Simulation summary

Crystal	Symmetry	System	Functional	Remark	Result	measured
cubic Mg₃P₂	-	silicon incorporated on the phosphorus sublattice (Si_P), site 8a at 0 0 0	DD-RSH-CAM	-	(+3/0) charge transition level above the VBM 0.75 eV; (+3/0) charge transition level below the CBM 1.83 eV; (0/-1) charge transition level above the VBM 1.09 eV; (0/-1) charge transition level below the CBM 1.48 eV	-
a-In₀.₆Y₀.₄O₁.₅/GaN insulator-semiconductor interface	-	-	dielectric-dependent PBE0	a learned potential made the glass	theoretical Eg (insulator) 3.753 eV	-
low-temperature Ag₇PS₆ argyrodite	-	(100) facet, terminated by AgS (out of Ag₂S), with Ag (out of Ag₂S), Ag, Ag, 4 S, Ag, S, Ag, Ag, 2 P, Ag, Ag, S, Ag, 4 S, Ag, Ag, Ag₂S and Ag₂S beneath, from the bulk band edges	hybrid DFT (HSE06)	-	CBM depth below vacuum 4.23 eV	-
Sb4Te3	R-3m	-	r2SCAN+rVV10, quasi-harmonic to first order	-	mean linear thermal expansivity at 300 K calculated with r2SCAN including London dispersion 14.94 10⁻⁶/K; average linear thermal expansion coefficient from 300 to 1000 K calculated with r2SCAN 14.9 10⁻⁶/K; r2SCAN-calculated mean Grüneisen constant at 300 K 1.09; r2SCAN thermal pressure coefficient at 300 K 1.38 MPa/K	-
PdF2-type MgF₂	-	-	DD-RSH-CAM	-	theoretical energy band gap 13.89 eV	MgF2 (P42/mnm): optical gap 11.8 eV (single crystal)
Ag₂PuO₄	P2/m	-	hybrid DFT (HSE06)	-	theoretical Eg^dir 1.83 eV	-
LaGaOS₂	Pbcm	at 600 K	DFT (r2SCAN)	-	phonon frequency at 50% of cumulative κ_lat (grain size 100 nm) 67 1/cm; phonon frequency at 90% of cumulative κ_lat (grain size 100 nm) 413 1/cm	-
Ba₂LaSbO₆	R-3	yttrium incorporated on the barium sublattice (Y_Ba)	r2SCAN with HSE06 band edges	-	number of unpaired electrons (q = +1) 0.00; number of unpaired electrons (q = 0) 1; number of unpaired electrons (q = -1) 0.00	-
hexagonal GaTe	-	-	r2SCAN+rVV10	-	ΔHf -0.41 eV atom⁻¹	GaTe (C2/m): formation enthalpy -78.8 kJ/mol (298 K, calorimetry)
TlPt₂S₃	P-3m1	-	evGW0	-	theoretical energy band gap 1.39 eV	-
La₃GaC	C2/m	-	DFT (r2SCAN)	-	shear modulus 17.7 GPa; modulus of elasticity 45.6 GPa; Poisson ratio 0.29; crystal density 6.08 g cm⁻³; incompressibility K 31.6 GPa; AU 1.8	-
TiTa₅Nb₆	Immm	-	DFT (r2SCAN)	-	N(EF) 1.47 per eV per atom	-
marcasite-type CuSe₂	-	-	DFT (r2SCAN)	-	main component Vzz of the EFG tensor at Cu -1.21 ×10²¹ V/m²; EFG asymmetry parameter η at the Cu site 0.05; magnitude of the Cu quadrupole coupling constant 6.43 MHz; position of the highest-frequency peak in the copper NQR spectrum 3.22 MHz; main component Vzz of the EFG tensor at Se 38.5 ×10²¹ V/m²; EFG asymmetry parameter η at the Se site 0.18	-
amorphous Y2O3	-	interstitial F, mean over sites	hybrid DFT (HSE06)	this method missed its lab check; a learned potential made the glass; only 3 of 6 sites gave a value	vertical transition level (0 → -1) relative to the valence band maximum 3.02 eV; vertical CTL (0 → -1) depth from the CBM 2.20 eV	-
Sc₃HfZn₄	P4/mmm	-	DFT (r2SCAN)	-	mean Bader atomic volume of scandium 12.2 Å³; mean Bader atomic volume of hafnium 17.2 Å³; mean Bader atomic volume of zinc 23.0 Å³	-
CdI2-type GeI₂	-	-	r2SCAN+rVV10	-	E_above_hull 0.0 meV/atom; E_coh per atom 2.63 eV atom⁻¹; crystal density 5.09 g cm⁻³; SOC-corrected formation energy -0.295 eV atom⁻¹	cohesive energy 2.31 eV per atom (heats of formation), formation enthalpy -77.83 kJ/mol (powder, 298 K, solution calorimetry)